formula & method & unit cell volume [Å³] \\
\hline
Ca3Si2O7 (Ima2, Z = 8, diffraction) & experiment & 1281 \\
TlH2C3Se (P-1, Z = 4, 298 K, diffraction) & experiment & 426.7 \\
Ba2ZnGe2OS6 (tetragonal, P-421m, 24 atoms per cell) & experiment & 598.9 \\
BaH2I2O7 (C2/c, Z = 4, diffraction) & experiment & 715.7 \\
K2PdCl6 (Fm-3m, Z = 4, diffraction) & experiment & 924 \\
ErAgSn (P63mc, 6 atoms per cell) & experiment & 137.3 \\
MgH12SO9 (R3, hexagonal axes, 69 atoms per cell, diffraction) & experiment & 614.3 \\
K3V5O14 (P31m, Z = 1) & experiment & 325.7 \\